First-principles data

At the r2SCAN+rVV10 level, Na3Al7P8 [P-3m1] shows a magnetic moment per atom of 0.0 Bohr magnetons per atom.
According to DFT-r2SCAN, Cs2RbK(O2)2 [P-6m2] has a magnetic moment per atom of 0.0 Bohr magnetons per atom.
At the DFT-PBE level, K2HgCl6 [Fm-3m] shows a magnetic moment per atom of 0.1 Bohr magnetons per atom.
Experiment gives MnCoP (Pnma) a net moment of 1.01 μB/atom (from the magnetisation). According to r2SCAN+rVV10, MnCoP [P4/nmm] has a magnetic moment per atom of 0.0 Bohr magnetons per atom.
At the r2SCAN+rVV10 level, MnWO5 [P-1] shows a magnetic moment per atom of 0.0 Bohr magnetons per atom.
At the r2SCAN+U level, Pb4MnO5 [Cmcm] shows a magnetic moment per atom of 0.0 Bohr magnetons per atom.
At the DFT-r2SCAN level, KInSn [Pnma] shows a magnetic moment per atom of 0.0 Bohr magnetons per atom.
According to r2SCAN+D4, Bi2TeI [R-3m] has a magnetic moment per atom of 0.0 Bohr magnetons per atom.